Computed values

Within HSE, cubic Sr2MgPtO6 (space group No. 225) is found to have a computed energy gap of 0.67 eV.
monoclinic Th2PaN3 (space group No. 12) was studied in r²SCAN, where its enthalpy of formation equals -1.75 eV atom⁻¹.
Mn2Au3Al (space group P4mm) was studied in HSE, where its computed energy gap equals 0.00 eV.
Within PET-MAD-S 1.6 (machine-learned potential), MgZn4Se3Te2 (space group R3m) is found to have a modulus of rigidity (Hill average) of 24.28 GPa, a Young's modulus (Voigt–Reuss–Hill average) of 62.92 GPa, a c11 of 89.11 GPa, a c12 of 33.89 GPa, a c13 of 29.44 GPa and a c33 of 98.14 GPa.
Within r²SCAN+rVV10, trigonal NaTlCaCl6 (space group No. 163) is found to have an EFG tensor eigenvalue V_zz for Ca of 0.66 ×10²¹ V/m², an EFG asymmetry parameter η at the Ca site of 0.00, a Ca NQCC (absolute value) of 0.650 MHz, a position of the highest-frequency peak in the calcium NQR spectrum of 0.139 MHz, an EFG tensor eigenvalue V_zz for Cl of 12.6 ×10²¹ V/m² and an EFG asymmetry parameter η at the Cl site of 0.51.
Within r²SCAN+rVV10, C16H14OS (space group Pc) is found to have an energy separation between the two highest valence bands of 0.00 eV.
a-Si–Y–O–N (23.1 at.% Si, 16.7 at.% Y, 37.9 at.% O and 22.3 at.% N) was studied in r²SCAN (remark: a learned potential made the glass), where its computed E_gap (incl. tail states) equals 3.517 eV.
Within GGA-PBEsol, a thin (110)-oriented layer of TiPt2Al (about 8 Å thick, with In for the outermost Al) is found to have a DOS near E_F (about ±0.2 eV) of 0.837 states/eV per atom, a spin polarization near E_F of 2.73 % and a maximum local spin moment of 0.192 μB.
Within MACE-MPA-0+D3(BJ) (machine-learned potential), tetragonal Ca2MoO5 (space group No. 107) is found to have a frequency of the lowest Γ-point optical mode (negative values denote imaginary frequencies) of -139.5 cm-1.
Within r²SCAN+rVV10, Ca2PtAl (space group R3m) is found to have a minimum platinum–aluminum bond distance d_min of 2.47 Å, a minimum calcium–aluminum bond distance d_min of 3.13 Å and a minimum calcium–platinum bond distance d_min of 3.13 Å.
CePuAl4 (space group F-43m) was studied in r²SCAN, where its interband contribution to ε_2 at 0.5 eV equals 75, its interband contribution to ε_2 at 0.75 eV equals 72, its interband contribution to ε_2 at 1 eV equals 53, its interband contribution to ε_2 at 1.25 eV equals 34, its interband contribution to ε_2 at 1.5 eV equals 25 and its interband contribution to ε_2 at 2 eV equals 23.
Within r²SCAN, Y2Ni4CuGa3 (space group P-4m2) is found to have an EFG tensor eigenvalue V_zz for Y of 3.23 ×10²¹ V/m², an EFG asymmetry parameter η at the Y site of 0.17, an EFG tensor eigenvalue V_zz for Cu of -1.48 ×10²¹ V/m², an EFG asymmetry parameter η at the Cu site of 0.00, a Cu NQCC (absolute value) of 7.90 MHz and a position of the highest-frequency peak in the copper NQR spectrum of 3.95 MHz.
Within r²SCAN, Ni5Zn2Sb (space group I4/mmm) is found to have an average QTAIM atomic volume of Ni of 11.6 Å³, an average QTAIM atomic volume of Zn of 11.2 Å³ and an average QTAIM atomic volume of Sb of 16.2 Å³.
Within r²SCAN, trigonal Cs3Tl(SO4)2 (space group No. 164) is found to have a sulfur 3p occupation number per atom of 1.2, a VBM-referenced center of mass of the occupied S 3p partial DOS of -5.68 eV, an oxygen 2p occupation number per atom of 5.0 and a VBM-referenced center of mass of the occupied O 2p partial DOS of -2.42 eV.
tetragonal TiAg2Au (space group No. 139) was studied in r²SCAN (remark: doubtful: it relaxed to a cell whose proportions differ from the given one's by over 8%; without LO-TO splitting), where its top zone-centre optical mode equals 212 cm-1.
Within r²SCAN+rVV10 with HSE06 band edges, BaTiO3(100) (P4mm) with an InGaSb2(001) (P-4m2) [zincblende (100)] overlayer is found to have a valence-band edge of InGaSb2 above that of BaTiO3 of 3.55 eV and a conduction-band edge of InGaSb2 above that of BaTiO3 of 0.38 eV.
tetragonal SrSiAs2 (space group No. 122) was studied in r²SCAN+rVV10, where its hole eff. mass (ab plane) equals 0.51 mₑ and its c-axis hole effective mass equals 0.19 mₑ.
hexagonal YZnGa (space group No. 194) was studied in r²SCAN, where its L* equals 73, its CIELAB a* equals 7, its CIELAB b* equals 7 and its chroma (C*_ab) equals 10.
triclinic C12H14Cl2N2Pd (space group No. 2) was studied in r²SCAN+rVV10, where its minimum hydrogen–carbon bond distance d_min equals 1.08 Å, its minimum nitrogen–carbon bond distance d_min equals 1.34 Å, its nearest-neighbour spacing d(C–C) equals 1.38 Å, its minimum nitrogen–palladium bond distance d_min equals 2.02 Å and its minimum palladium–chlorine bond distance d_min equals 2.31 Å.
Within r²SCAN, the hexagonal Ba5In2Al2IrO13Cl(11-20) surface (space group No. 194) (terminated by 4 O over Ba5In2Al2IrO5Cl, from the bulk band edges) is found to have a surface electron affinity (EA) of 4.85 eV.
Within r²SCAN + SOC, p-type transport in hexagonal Pt9Cu3B5 (space group No. 189) (remark: The undoped crystal's own electrons and holes change the coefficient by 10 μV/K or more up to 10²¹ per cm³ at 300 K, up to 10²¹ at 600 K and up to 10²¹ at 900 K, and the second set's often at heavier doping and lower temperature too. Those values, of which some even have their sign reversed, hang on the overlap, and on giving electrons and holes the same relaxation time. r2SCAN can close a real gap. HSE06 gives these bands no gap) is found to have a S (900 K, doping 1e+18 cm⁻³) of -26 μV/K, a S (900 K, doping 1e+19 cm⁻³) of -26 μV/K, a S (900 K, doping 1e+20 cm⁻³) of -26 μV/K and a S (900 K, doping 1e+21 cm⁻³) of -25 μV/K.
Within r²SCAN, rhombohedral Y4Ti3GeO14 (space group No. 166) is found to have a shear modulus μ of 115 GPa, a modulus of elasticity of 290 GPa, a Poisson coefficient of 0.27, a mass density of 5.20 g cm⁻³, a bulk modulus of 207 GPa and a universal anisotropy index (5G_V/G_R + K_V/K_R − 6) of 0.02.
Within r²SCAN, orthorhombic KErMo2O8 (space group No. 60) is found to have a bulk modulus B of 37 GPa.
a RbIO3(11-20) (R3m)/GaAs(110) (F-43m) stack was studied in r²SCAN+rVV10, where its work of interfacial separation equals 0.469 J/m², its minimum distance across the interface d_min equals 1.72 Å and its dipole potential step across the interface equals -0.922 eV.
Within r²SCAN with spin-orbit coupling, zircon lutetium orthovanadate (on the r2SCAN structure) is found to have a computed minimum direct band gap of 3.32 eV. As measured, it has a band gap of 3.76 eV (optical absorption).
Within r²SCAN+rVV10, Al2AsP (space group I-42d) is found to have a shear modulus μ of 48 GPa and a modulus of elasticity of 121 GPa.
Within r²SCAN, tetragonal BaLa2Ag3 (space group No. 123) is found to have a product of resistivity and electron mean free path along the least favourable axis of 22.3 ×10⁻¹⁶ Ω m².
ScZr3F15 (space group R-3c) (at 600 K) was studied in r²SCAN, where its frequency at which the normalised accumulated lattice thermal conductivity reaches 50% equals 74 cm-1 and its frequency at which the normalised accumulated lattice thermal conductivity reaches 90% equals 249 cm-1.
cubic AuAt (space group No. 216) (start: HSE06) was studied in G₀W₀@HSE06 with spin-orbit coupling, where its energy margin of the class assignment at the G0W0 level equals 1.29 eV and its E_inv (G0W0, negative for inverted bands) equals -1.29 eV.
Within r²SCAN, the monoclinic MgCuInTe3(010) surface (space group No. 8) (6.6 Å film) is found to have a surface IP of 5.03 eV.
rhombohedral Y3ZrS6 (space group No. 148) was studied in r²SCAN, where its yttrium 4d occupation number per atom equals 1.7, its zirconium 4d occupation number per atom equals 2.7, its sulfur 3p occupation number per atom equals 4.8 and its occupied S 3p band centre relative to E_F equals -4.44 eV.
Within r²SCAN with HSE06 band edges, the point defect Hf_Y in YAG (YAG) (space group No. 230) (remark: further charges may be stable) is found to have a number of unpaired electrons in the +1 charge state of 0.00 and a number of unpaired electrons in the 0 charge state of 1.